{"compound": "amorphous 57.5Ta2O5-42.5SiO2 (mol%)", "method": "r2SCAN+rVV10", "remark": "a learned potential made the glass", "Cahill-Pohl minimum thermal conductivity at 300 K [W/m·K]": 0.70, "high-temperature k_min from the Cahill model [W/m·K]": 0.75, "longitudinal sound velocity [km/s]": 3.73, "shear wave speed [km/s]": 2.20}
{"compound": "Y3CuAl3Si2", "space_group": "P-62m", "method": "r²SCAN", "remark": "metallic, and in good metals electrons carry most of the heat", "κe (Wiedemann–Franz, 300 K) [W/m·K]": 20, "ratio of bulk to shear moduli (K/G)": 1.50, "longitudinal acoustic velocity [km/s]": 6.23, "transverse sound velocity [km/s]": 3.70, "Debye velocity [km/s]": 4.10, "Debye temperature [K]": 456, "minimum phonon thermal conductivity [W/m·K]": 1.1}
{"compound": "Bi3TaO7", "space_group": "P-1", "method": "r²SCAN", "Bi 6s electron count per atom (filled states)": 1.7, "DOS-weighted average of E − E_VBM over occupied Bi 6s states [eV]": -8.22, "Bi 6p electron count per atom (filled states)": 1.3, "DOS-weighted average of E − E_VBM over occupied Bi 6p states [eV]": -3.80, "Ta 5d electron count per atom (filled states)": 2.3, "DOS-weighted average of E − E_VBM over occupied Ta 5d states [eV]": -4.02}
{"compound": "TaSe5", "space_group": "Cmcm", "method": "r2SCAN+rVV10", "volume [Å3/atom]": 24.8}
{"compound": "NaCl-type terbium nitride", "system": "(100) slab, TbN termination above TbN", "method": "r²SCAN", "surface energy [J m-2]": 1.11}
{"compound": "SiPN3", "space_group": "Cc", "system": "at 300 K", "method": "r²SCAN", "third-order anharmonic force in classically sampled thermal configurations as a percent of the harmonic force": 11, "% of heat-carrying phonon scattering from 4ph processes": 4, "Wigner coherence term as a percentage of total κL": 0.00}
{"compound": "alpha-nitrogen", "space_group": "Pa-3", "method": "HSE06", "calculated E_gap [eV]": 9.65, "measured": "N2 (Pa-3): optical gap 8.5 eV (film, 6 K, VUV absorption)"}
{"compound": "Ti3Ni2RhGa3", "space_group": "P-62m", "method": "r²SCAN", "mean combined spin moment of each Ti atom and the polarization it induces [μB]": 0.35, "mean combined spin moment of each Ni atom and the polarization it induces [μB]": 0.23}
{"compound": "KPuGeSe4", "space_group": "P21", "method": "r2SCAN+rVV10", "total magnetic moment per atom [μB/atom]": 0.71}
{"compound": "PKU-5 (Al4B6O15)", "method": "r²SCAN", "volume [Å3/atom]": 9.8}
{"compound": "Sr0.625Ca0.375V3O7", "space_group": "Pnma", "system": "random alloy", "method": "r2SCAN+U", "alloy mixing energy E_mix [meV atom⁻¹]": 2.6, "regular solution parameter Ω [eV per shared site]": 0.120, "net spin magnetization [μB/atom]": 0.00, "ρ [g/cm^3]": 3.77, "departure of the cell volume from Vegard's law (positive if larger) [%]": -0.5}
{"compound": "TiSn4O10", "space_group": "P-1", "method": "r²SCAN", "principal EFG component Vzz at the Ti site [×10²¹ V/m²]": -2.41, "Ti quadrupolar asymmetry parameter ηQ": 0.85, "absolute value of the nuclear quadrupole coupling constant of titanium [MHz]": 14.4, "highest-frequency Ti NQR line [MHz]": 2.85}
{"compound": "marcasite-type ruthenium dinitride", "method": "HSEsol", "density of states within about 0.2 eV of the Fermi energy [states/eV per atom]": 0.214}
{"compound": "PbSiTe3", "space_group": "P-31m", "method": "rVV10", "calculated E_gap [eV]": 0.00}
{"compound": "La3ONSe2", "space_group": "C2/m", "method": "r²SCAN", "phonon contribution to the Helmholtz free energy (T = 50 K) [meV atom⁻¹]": 36, "phonon contribution to the Helmholtz free energy (T = 100 K) [meV atom⁻¹]": 31, "phonon contribution to the Helmholtz free energy (T = 200 K) [meV atom⁻¹]": 12, "phonon contribution to the Helmholtz free energy (T = 298 K) [meV atom⁻¹]": -17, "phonon contribution to the Helmholtz free energy (T = 600 K) [meV atom⁻¹]": -149, "phonon contribution to the Helmholtz free energy (T = 1000 K) [meV atom⁻¹]": -383}
{"compound": "LaAu3Te3", "space_group": "R-3", "method": "r2SCAN+rVV10", "principal EFG component Vzz at the La site [×10²¹ V/m²]": 2.16, "La quadrupolar asymmetry parameter ηQ": 0.00, "absolute value of the nuclear quadrupole coupling constant of lanthanum [MHz]": 10.7, "highest-frequency La NQR line [MHz]": 2.30, "principal EFG component Vzz at the Te site [×10²¹ V/m²]": -30.2, "Te quadrupolar asymmetry parameter ηQ": 0.43}
{"compound": "YRuAl", "space_group": "Pnma", "method": "r²SCAN", "bare conduction-electron plasma energy Ep [eV]": 3.82, "minimum unscreened ħω_p over polarizations [eV]": 3.25, "lowest-energy plasmon [eV]": 15.35, "−Re(ε)/Im(ε) at a wavelength of 633 nm": 0.07, "solar absorptivity of the opaque material [%]": 38, "VLT (10 nm film) [%]": 18}
{"compound": "Sn5S2Br6", "space_group": "C2/m", "method": "r2SCAN+rVV10", "DOS-weighted average of E − E_VBM over occupied Br 4p states [eV]": -2.52}
{"compound": "γ-MoNi3", "system": "-2.4% biaxial strain in the (010) plane", "method": "EAM (force field)", "remark": "doubtful: it relaxed to a cell whose proportions differ from the given one's by over 8%", "volume [Å3/atom]": 11.6, "measured": "unstrained MoNi3 (Pmmn): volume 11.90 Å³/atom (diffraction)"}
{"compound": "CdSiP2", "space_group": "I-42d", "system": "Ti substituting for Cd, 1 in 10", "method": "LDA", "calculated energy separation between the highest filled and lowest empty states [eV]": 0.262}
{"compound": "ZnS", "system": "Cl migration by the interstitial mechanism, zinc-blende, charge +1", "method": "RPA+ on r2SCAN's orbitals", "remark": "this method missed its lab check", "barrier to long-range migration in 3D [eV]": 0.76}
{"compound": "Sc5Pd4Si6", "space_group": "Immm", "method": "r²SCAN", "mean Sc Bader volume [Å3]": 11.1, "mean Pd Bader volume [Å3]": 20.5, "mean Si Bader volume [Å3]": 18.6}
{"compound": "Ca2Ni4Ge3Sb", "space_group": "P-4m2", "method": "r²SCAN", "plasma frequency [eV]": 4.51, "vF,rms [×10⁵ m/s]": 5.14, "interconnect figure of merit ρλ [×10⁻¹⁶ Ω m²]": 12.9, "ħω_p,min [eV]": 2.45, "maximum plasma frequency [eV]": 5.25, "ρλ along the most favorable axis [×10⁻¹⁶ Ω m²]": 9.47}
{"compound": "Mg4Sc3S8", "space_group": "C2/m", "method": "r²SCAN", "single-crystal elastic constant C44 [GPa]": 46.7, "single-crystal elastic constant C55 [GPa]": 49.5, "single-crystal elastic constant C66 [GPa]": 51.6, "single-crystal elastic constant C15 [GPa]": -1.9, "single-crystal elastic constant C25 [GPa]": 0.5, "single-crystal elastic constant C35 [GPa]": -1.6}